Experimentally, CaMgSi (Pnma) has a = 7.475, b = 4.427, c = 8.315 Å (296 K, diffraction, on the paper's own axes). PBE0 predicts that CaMgSi in Pnma has a lattice constant a of 7.463 Å, a lattice constant b of 4.426 Å and a lattice constant c of 8.274 Å.